Simulation summary

Calculations on rhombohedral CdZnSe2 (R3m) with PBEsol on HSE06 bands + spin-orbit coupling (remark: doubtful) yield an electron mobility at 300 K (mean over directions) of 721.7 cm²/(V s), an electron mobility at 300 K (in the basal plane) of 715.8 cm²/(V s), an electron mobility at 300 K (along c) of 733.7 cm²/(V s), an electron mobility at 300 K (in the strained plane, on average) of 715.8 cm²/(V s), an electron mobility at 300 K (normal to the strained plane) of 733.7 cm²/(V s) and a hole mobility at 300 K (mean over directions) of 65.63 cm²/(V s).

Calculations on tetragonal Rb2PaUO6 (P4/mmm) with r²SCAN yield an energy above hull of 1 meV/atom, a cohesive energy of 6.31 eV/atom, a density of 7.39 g/cm³ and a formation energy with spin-orbit coupling of -3.292 eV/atom.

With r2SCAN+D3(BJ), we obtain for a neutral Ta-on-Hf antisite in HfTaSe4 (P-3m1) (36-atom cell, from the pure elements) a formation energy of 2.1 eV.

With GGA-PBEsol, we obtain for the monoclinic In5Sn2Bi4 (0 0 1) surface (P2/m) (film thickness 11.0 Å) a work function of 4.1 eV.

Calculations on Pmmn CuTe(001) on Ibam SiSe2(100) with r2SCAN+rVV10 (remark: this method failed a lab check: work of separation) yield a work of separation of 0.14 J/m².

With r²SCAN, we obtain for orthorhombic La3Pt2Sn7 (Cmmm) a states at the Fermi level per eV per atom of its element (La 5d) of 0.41, a states at the Fermi level per eV per atom of its element (La 4f) of 0.096, a states at the Fermi level per eV per atom of its element (Pt 5d) of 0.16, a states at the Fermi level per eV per atom of its element (Sn 5s) of 0.048 and a states at the Fermi level per eV per atom of its element (Sn 5p) of 0.22.

With GGA-PBEsol, we obtain for tetragonal BaCaMo2O8 (I-4) a volume of 15 Å³/atom.

When Pd7Se2 (P21/c) is measured, the volume is 15.45 Å³/atom (diffraction). With r2SCAN+rVV10, we obtain for Pd7Se2 (P21/c) a volume of 16 Å³/atom.

With r2SCAN+rVV10, we obtain for Sr2CaS3 (P-3m1) an energy above hull of 12 meV/atom, a cohesive energy of 5.03 eV/atom and a density of 3.35 g/cm³.

With r²SCAN, we obtain for scheelite-type AgIO4 a mean Bader basin volume (Ag) of 17.5 Å³, a mean Bader basin volume (I) of 11.5 Å³ and a mean Bader basin volume (O) of 14.1 Å³.

In experiments on AuTe2I (Pmma), the volume is 30.24 Å³/atom (diffraction). Calculations on AuTe2I (Pmma) with r2SCAN+rVV10 yield a volume of 31 Å³/atom.

With r²SCAN, we obtain for Sn-119 Mossbauer data on orthorhombic ZnSn2O5 (Cmcm) an isomer shift against CaSnO3 or SnO2 (Sn) of 0.14 mm/s, a quadrupole splitting (Sn) of 0.34 mm/s, a field gradient Vzz (Sn) of -4.10 ×10²¹ V/m² and a field gradient's asymmetry (Sn) of 0.19.

With r²SCAN, we obtain for orthorhombic Sc2NiPdGa4 (Amm2) a nearest neighbours (Ni–Ga) of 2.45 Å, a nearest neighbours (Ga–Ga) of 2.49 Å, a nearest neighbours (Pd–Ga) of 2.53 Å, a nearest neighbours (Sc–Ni) of 2.72 Å and a nearest neighbours (Sc–Pd) of 2.75 Å.

With r²SCAN, we obtain for the ScGa/ZnSe(001) interface an interface energy of -1.09 J/m².

Calculations on Cs3Y2PuTe6 (C2/m) with r2SCAN+rVV10 yield an energy above hull of 1 meV/atom, a cohesive energy of 4.08 eV/atom, a density of 5.55 g/cm³ and a formation energy with spin-orbit coupling of -1.590 eV/atom.

Calculations on Hf3Zr4TaC4N4 (I4/mmm) with r²SCAN yield a formation energy of -1.5 eV/atom.